Crystal  Space group  Case  measured  Method  Average volume per atom [Å³ per atom]
tetragonal ruthenium oxide RuO2  #136  -0.5% uniaxial strain along [001]  unstrained RuO2 (P42/mnm): volume = 10.46 Å³/atom (diffraction)  DFT-r2SCAN  10.4